Calculated properties

## V2CeO5 in Pbam, orthorhombic
r²SCAN results
bulk modulus: 174 GPa

## V2HfB6 in P6/mmm, hexagonal
MACE-MPA-0 (machine-learned potential) results
bulk modulus: 280 GPa

## SrBa2SO6 in Fm-3m, cubic
GGA-PBEsol results
bulk modulus: 126 GPa

## 6H-perovskite Ru2InBa3O9
r²SCAN results
bulk modulus: 134 GPa

## Sn3Ca5 in I4/mcm, tetragonal
r²SCAN results
bulk modulus: 35 GPa

## Fe2(C2O4)(HPO4)2·4H2O in P2_1/c, monoclinic
r2SCAN+U results
bulk modulus: 36 GPa

## CuCoBa4O6 in C2/m, monoclinic
GGA-PBEsol results
bulk modulus: 84 GPa

## Lu3Zr in Pm-3m
MACE-MPA-0 (machine-learned potential) results
bulk modulus: 64 GPa

## C15 Mg2Nd
r²SCAN results
bulk modulus: 40 GPa

## LiAg3 in I4/mmm
r²SCAN results
bulk modulus: 76 GPa

## Ca2(SO3)2·H2O in Pbcn, orthorhombic
r²SCAN results
bulk modulus: 57 GPa

## InPdSr in Pnma, orthorhombic
r²SCAN results
bulk modulus: 58 GPa

## ordered CaAuGa0.5Al1.5 in Cm, monoclinic
r²SCAN results
bulk modulus: 75 GPa

## AuBiBaTe3 in P2_1/m, monoclinic
r2SCAN+rVV10 results
bulk modulus: 35 GPa

## Ni4Sc2YSi4 in Immm, orthorhombic
r²SCAN results
bulk modulus: 145 GPa

## Ga2Pt3Er in P6_3/mmc, hexagonal
r²SCAN results
bulk modulus: 160 GPa

## LiSc3Ru2 in P4/mmm
r²SCAN results
bulk modulus: 58 GPa

## calcite-type CdCO3
SCAN, Reuss's bound, as under hydrostatic pressure results
bulk modulus: 100 GPa
expt.: bulk modulus 98 GPa (powder, 295 K, X-ray P-V data to 7.3 GPa)

## CuMgRhF6 in P42nm
r²SCAN results
bulk modulus: 105 GPa

## SnAu2Sc2 in P4/mbm, tetragonal
r²SCAN results
bulk modulus: 105 GPa

## Pd4KF12 in R-3, rhombohedral
r²SCAN results
bulk modulus: 36 GPa

## EuKP4O12 in P2_1/c, monoclinic
r²SCAN results
bulk modulus: 57 GPa

## InCu2Se2S in Cc, monoclinic
r²SCAN results
bulk modulus: 70 GPa

## Mo5TiSi2 in P-4m2, tetragonal
r²SCAN results
bulk modulus: 245 GPa

## AuTb2Sb4 in P-4m2, tetragonal
r2SCAN+rVV10 results
bulk modulus: 76 GPa

## TaCu3Te2S2 in Cmm2, orthorhombic
r²SCAN results
bulk modulus: 39 GPa

## AgTiZr2 in P4/mmm, tetragonal
r²SCAN results
bulk modulus: 107 GPa

## GaCuPtRh in F-43m, cubic
r²SCAN results
bulk modulus: 217 GPa

## TiYGe in I4/mmm, tetragonal
r2SCAN+rVV10 results
bulk modulus: 92 GPa

## Ag5Ti3 in Amm2, orthorhombic
HSE results
bulk modulus: 89 GPa

## BaYAgO3 in P21/m
r²SCAN results
bulk modulus: 91 GPa

## HgCuAgGeTe4 in I-4, tetragonal
r²SCAN results
bulk modulus: 47 GPa